Calculated properties

BaAg2SiSeS3 (space group Cm, monoclinic) / DFT-r2SCAN / mean atomic volume 23.9 Å^3/atom
Bi2OS2 (space group P4/nmm), temperature: 900, bands: hse06, carriers: holes, doping: 19 / strained cells' levels (r²SCAN, without spin-orbit coupling) / hole deformation potential Ξh 3.2 eV
Co2Fe3 (space group C2/m), -1.2% biaxial strain in the (001) plane / PET-OMat-S (machine-learned potential) / min. optical phonon freq. at Γ (imag. as negative) 152.9 cm^-1
MnP-type nickel monogermanide, uniaxial strain ε = -0.5% along [001] / DFT-r2SCAN / mean atomic volume 13.2 Å^3/atom [observed: unstrained NiGe (Pnma): volume = 13.40 Å³/atom (diffraction)]
germanium (Ge), Ga_Ge–Sn_Ge / DFT-HSE06 (remark: shallow levels aren't counted) / only thermodynamically stable charge state -1 e
Zn2WO4 (space group C2/c, monoclinic) / r²SCAN+U / distance to the convex hull 133 meV/atom / crystal density 6.71 g/cm^3
AsHS2 (space group Pna21) / TASK / calculated band-gap energy 3.39 eV
TiNi9Si2 (space group P4/mmm, tetragonal) / DFT-r2SCAN / 3d orbital population per Ti atom (occupied states) 3.0 / mean energy of the filled titanium 3d states measured from the Fermi level -2.85 eV / 3d orbital population per Ni atom (occupied states) 8.9 / mean energy of the filled nickel 3d states measured from the Fermi level -2.17 eV / 3p orbital population per Si atom (occupied states) 3.0 / mean energy of the filled silicon 3p states measured from the Fermi level -5.11 eV